{"formula": "CaCuF₆", "sg": "R-3, No. 148", "case": "+1.6% biaxial strain in the (0001) plane", "xc": "r²SCAN+D3(BJ)-ATM", "remark": "doubtful: the average over energy may be far from the value at the Fermi level itself, and can even change the other way", "density of states within about 0.2 eV of the Fermi energy [states/eV per atom]": 0.653}
{"formula": "InSb₂Se", "case": "two-dimensional (2D) nanosheet, two layers, parallel, Sb over In", "xc": "rVV10", "density of states within about 0.2 eV of the Fermi energy [states/eV per atom]": 0.413, "bilayer binding energy [J/m²]": 0.567}
{"formula": "Fe6InSb", "sg": "P4/mmm", "case": "+3.6% biaxial strain in the (001) plane", "xc": "r²SCAN", "density of states within about 0.2 eV of the Fermi energy [states/eV per atom]": 0.444, "spin polarization P close to the Fermi level [%]": -31.50, "maximum spin magnetic moment on a single atom [Bohr magnetons]": 2.901, "M_orb for the most magnetic atomic species [Bohr magnetons]": 0.063, "ΔE vs. the undeformed cell [meV per atom]": 13.21, "average in-plane normal stress (+ tensile, − compressive) [GPa]": 3.773}
{"formula": "alpha′-Ag₃In", "case": "+2.4% uniaxial strain along [110]", "xc": "HSE06", "density of states within about 0.2 eV of the Fermi energy [states/eV per atom]": 0.241, "⟨vF⟩ [10⁵ m/s]": 14.50}
{"formula": "SrMg2Zn2In2", "sg": "R-3m", "case": "(11-20) surface, 4.6 Å film", "xc": "HSE06", "remark": "doubtful", "density of states within about 0.2 eV of the Fermi energy [states/eV per atom]": 0.508}
{"formula": "TiNb₂Mo", "sg": "Immm, No. 71", "xc": "r²SCAN+rVV10", "density of states within about 0.2 eV of the Fermi energy [states/eV per atom]": 1.129, "⟨vF⟩ [10⁵ m/s]": 3.944}
{"formula": "MgGa5", "sg": "R32", "xc": "optPBE-vdW", "density of states within about 0.2 eV of the Fermi energy [states/eV per atom]": 0.376}
{"formula": "IrPt₄Pd₃", "sg": "I4/mmm, No. 139", "case": "(100) facet, 9.7 Å film", "xc": "r²SCAN+SOC", "remark": "doubtful", "density of states within about 0.2 eV of the Fermi energy [states/eV per atom]": 1.458}
{"formula": "CuSc₂O", "sg": "R3m, No. 160", "case": "+1.5% biaxial strain in the (0001) plane", "xc": "LDA", "density of states within about 0.2 eV of the Fermi energy [states/eV per atom]": 0.750, "⟨vF⟩ [10⁵ m/s]": 2.405, "ΔE vs. the undeformed cell [meV per atom]": 3.497, "average in-plane normal stress (+ tensile, − compressive) [GPa]": 2.912}
{"formula": "Fe4Al3", "sg": "I4/mmm", "xc": "r²SCAN", "density of states within about 0.2 eV of the Fermi energy [states/eV per atom]": 0.454, "spin polarization P close to the Fermi level [%]": -22.16, "maximum spin magnetic moment on a single atom [Bohr magnetons]": 2.654}
{"formula": "Mg₂ZrIr₃", "sg": "Cmmm, No. 65", "case": "(010) facet, 13.4 Å film", "xc": "r²SCAN", "density of states within about 0.2 eV of the Fermi energy [states/eV per atom]": 0.478}
{"formula": "CaTi₂Ir₂", "sg": "I4/mmm, No. 139", "case": "at 7.5 GPa", "xc": "r²SCAN+SOC", "density of states within about 0.2 eV of the Fermi energy [states/eV per atom]": 0.647}
{"formula": "Co2B", "sg": "I4/mcm", "case": "-0.5% uniaxial strain along [110]", "observed": "unstrained Co2B (tetragonal CuAl2-type, I4/mcm): ordered moment = 0.8 μB (for Co)", "xc": "HSE12s", "remark": "doubtful: it relaxed to a cell whose proportions differ from the given one's by over 8%", "density of states within about 0.2 eV of the Fermi energy [states/eV per atom]": 0.285, "spin polarization P close to the Fermi level [%]": -52.43, "maximum spin magnetic moment on a single atom [Bohr magnetons]": 2.356, "ΔE vs. the undeformed cell [meV per atom]": 68.69, "uniaxial normal stress (compression negative) [GPa]": 2.016}
{"formula": "TiNiSi2", "sg": "Pmn21", "xc": "r²SCAN", "density of states within about 0.2 eV of the Fermi energy [states/eV per atom]": 0.346}
{"formula": "VW₂Si₆", "sg": "C222, No. 21", "case": "(001) facet, 12.9 Å film", "xc": "TASK", "density of states within about 0.2 eV of the Fermi energy [states/eV per atom]": 0.362}
{"formula": "SbAl₄PAs₄", "sg": "R3m, No. 160", "xc": "LDA", "density of states within about 0.2 eV of the Fermi energy [states/eV per atom]": 0.308}
{"formula": "HfZrN", "sg": "Cmmm, No. 65", "xc": "GGA-PBEsol", "density of states within about 0.2 eV of the Fermi energy [states/eV per atom]": 0.459, "direction-averaged Drude plasma frequency [eV]": 4.040, "direction-averaged resistivity scaling figure of merit (ρ0λ) [10⁻¹⁶ Ω m²]": 14.55}
{"formula": "Ba₆InBiSb", "sg": "P-6, No. 174", "xc": "HSE06", "density of states within about 0.2 eV of the Fermi energy [states/eV per atom]": 0.722}
{"formula": "tetragonal diplatinum silicide", "xc": "r²SCAN-L", "density of states within about 0.2 eV of the Fermi energy [states/eV per atom]": 0.253, "⟨vF⟩ [10⁵ m/s]": 10.58}
{"formula": "Ce2Co2PbGeH2", "sg": "P4mm", "xc": "AM05", "density of states within about 0.2 eV of the Fermi energy [states/eV per atom]": 1.877, "spin polarization P close to the Fermi level [%]": 37.29, "maximum spin magnetic moment on a single atom [Bohr magnetons]": 0.356}
{"formula": "Y₅Ir₂", "sg": "C2/c, No. 15", "case": "(001) facet, 3.5 Å film", "xc": "HSE06", "density of states within about 0.2 eV of the Fermi energy [states/eV per atom]": 0.879}
{"formula": "Pt₄NiAl₂Si₃", "sg": "Amm2, No. 38", "xc": "HISS", "remark": "doubtful", "density of states within about 0.2 eV of the Fermi energy [states/eV per atom]": 0.220}
{"formula": "Pt₂Cu", "sg": "I4/mmm, No. 139", "case": "(001) facet, 5.6 Å film", "xc": "SCAN+rVV10", "density of states within about 0.2 eV of the Fermi energy [states/eV per atom]": 1.768}
{"formula": "Ni₅InTe", "sg": "P4/mmm, No. 123", "xc": "GGA-PBEsol", "density of states within about 0.2 eV of the Fermi energy [states/eV per atom]": 0.579, "GH [GPa]": 47.71, "aggregate Young's modulus Y (VRH) [GPa]": 130.1, "elastic stiffness constant C11 [GPa]": 188.3, "elastic stiffness constant C12 [GPa]": 136.0, "elastic stiffness constant C13 [GPa]": 144.6}
{"formula": "C15 NbCo₂", "case": "+3% biaxial strain in the (001) plane, other dimensions held", "xc": "OFR2", "density of states within about 0.2 eV of the Fermi energy [states/eV per atom]": 1.675, "ΔE vs. the undeformed cell [meV per atom]": 34.66, "average in-plane normal stress (+ tensile, − compressive) [GPa]": 15.02}
{"formula": "boron phosphide", "sg": "P6₃/mmc, No. 194", "xc": "GGA-PBEsol", "density of states within about 0.2 eV of the Fermi energy [states/eV per atom]": 0.255, "⟨vF⟩ [10⁵ m/s]": 10.52, "energy difference ΔE with respect to the zincblende phase [meV per atom]": 1114}
{"formula": "Ta2Ru7Co", "sg": "P3m1", "xc": "GGA-PBEsol", "density of states within about 0.2 eV of the Fermi energy [states/eV per atom]": 0.930, "spin polarization P close to the Fermi level [%]": -3.21, "maximum spin magnetic moment on a single atom [Bohr magnetons]": 0.798}
{"formula": "W₆RuCo", "sg": "Pm-3, No. 200", "xc": "optB86b-vdW", "density of states within about 0.2 eV of the Fermi energy [states/eV per atom]": 1.167}
{"formula": "Ga₂Al₂AsBi₃", "sg": "P3m1, No. 156", "case": "on the lattice of Ga2Al2AsSb3", "xc": "r²SCAN+SOC", "density of states within about 0.2 eV of the Fermi energy [states/eV per atom]": 0.056}
{"formula": "AgCdBi", "sg": "C2/m, No. 12", "xc": "HSE06", "density of states within about 0.2 eV of the Fermi energy [states/eV per atom]": 0.176}
{"formula": "Sc₂HfN₂", "sg": "R-3m, No. 166", "xc": "r²SCAN+D3(BJ)", "density of states within about 0.2 eV of the Fermi energy [states/eV per atom]": 0.519}
{"formula": "Heusler ScCu₂Ga", "case": "(110) facet, 8.6 Å film", "xc": "GGA-PBEsol", "density of states within about 0.2 eV of the Fermi energy [states/eV per atom]": 0.546}